DFT results

r2SCAN + SOC gives LiTlMnI4 [I-4] a magnetocrystalline anisotropy energy per unit volume of 0.47 MJ/m³ and an E_MCA of 0.78 meV per magnetic atom. r2SCAN + SOC predicts that Fe2RhPt [P4/mmm] has a magnetocrystalline anisotropy energy per unit volume of -4.81 MJ/m³ and an E_MCA of -0.81 meV per magnetic atom. r2SCAN + SOC gives hexagonal Nb2VCo3 [P63/mmc] a magnetocrystalline anisotropy energy per unit volume of 0.75 MJ/m³ and a net spin magnetization of 0.17 T. r2SCAN + SOC gives tetragonal Mn3Rh4Si [I4/mmm] a magnetocrystalline anisotropy energy per unit volume of 0.48 MJ/m³, an E_MCA of 0.11 meV per magnetic atom, an anisotropy field of 0.85 T, a magnetic hardness parameter of 0.54, a theoretical limit of the magnetic energy product (BH)_max of 409 kJ/m³ and a net spin magnetization of 1.43 T. r2SCAN + SOC gives Co3Ni2Ir2 [C2/m] a magnetocrystalline anisotropy energy per unit volume of 12.0 MJ/m³, an E_MCA of 1.3 meV per magnetic atom, an anisotropy field of 23 T, a magnetic hardness parameter of 3.02, a theoretical limit of the magnetic energy product (BH)_max of 329 kJ/m³ and a net spin magnetization of 1.29 T. r2SCAN + SOC gives triclinic MgCrP2O7 [P-1] a magnetocrystalline anisotropy energy per unit volume of 0.46 MJ/m³ and an E_MCA of 0.37 meV per magnetic atom. r2SCAN + SOC gives monoclinic BaMnSe2 [P21/c] a magnetocrystalline anisotropy energy per unit volume of 0.063 MJ/m³ and an E_MCA of 0.046 meV per magnetic atom. r2SCAN + SOC gives orthorhombic Cs2BeCrSe4 [Fddd] a magnetocrystalline anisotropy energy per unit volume of 0.012 MJ/m³, an E_MCA of 0.019 meV per magnetic atom and a net spin magnetization of 0.09 T. r2SCAN + SOC gives orthorhombic VWCr14 [Cmmm] a magnetocrystalline anisotropy energy per unit volume of 0.45 MJ/m³ and an E_MCA of 0.040 meV per magnetic atom. r2SCAN + SOC predicts that Fe2AlB2 MAB phase has a magnetocrystalline anisotropy energy per unit volume of 0.18 MJ/m³, an E_MCA of 0.025 meV per magnetic atom, an anisotropy field of 0.59 T, a magnetic hardness parameter of 0.62, a theoretical limit of the magnetic energy product (BH)_max of 118 kJ/m³ and a net spin magnetization of 0.77 T. As measured, it has a saturation moment per atom of 0.48 μB (2 K, saturation magnetisation). r2SCAN + SOC predicts that tetragonal MoFeRh6 [P4/mmm] has a magnetocrystalline anisotropy energy per unit volume of -0.75 MJ/m³ and an E_MCA of -0.52 meV per magnetic atom. r2SCAN + SOC predicts that NiPt3 [R-3m] has a magnetocrystalline anisotropy energy per unit volume of 3.86 MJ/m³, an E_MCA of 1.4 meV per magnetic atom, an anisotropy field of 29 T, a magnetic hardness parameter of 6.58, a theoretical limit of the magnetic energy product (BH)_max of 22 kJ/m³ and a net spin magnetization of 0.33 T. r2SCAN + SOC predicts that SrFeP [P4/nmm] has a magnetocrystalline anisotropy energy per unit volume of 0.45 MJ/m³ and an E_MCA of 0.19 meV per magnetic atom. r2SCAN + SOC gives HfFeSi [Pnma] a magnetocrystalline anisotropy energy per unit volume of 1.07 MJ/m³, an E_MCA of 0.30 meV per magnetic atom, an anisotropy field of 5.1 T, a magnetic hardness parameter of 2.22, a theoretical limit of the magnetic energy product (BH)_max of 54 kJ/m³ and a net spin magnetization of 0.52 T. r2SCAN + SOC gives orthorhombic MnInCrS4 [Imma] a magnetocrystalline anisotropy energy per unit volume of 0.029 MJ/m³ and an E_MCA of 0.013 meV per magnetic atom. r2SCAN + SOC gives hexagonal Zr2V3Fe [P63/mmc] a magnetocrystalline anisotropy energy per unit volume of -0.80 MJ/m³ and an E_MCA of -0.12 meV per magnetic atom.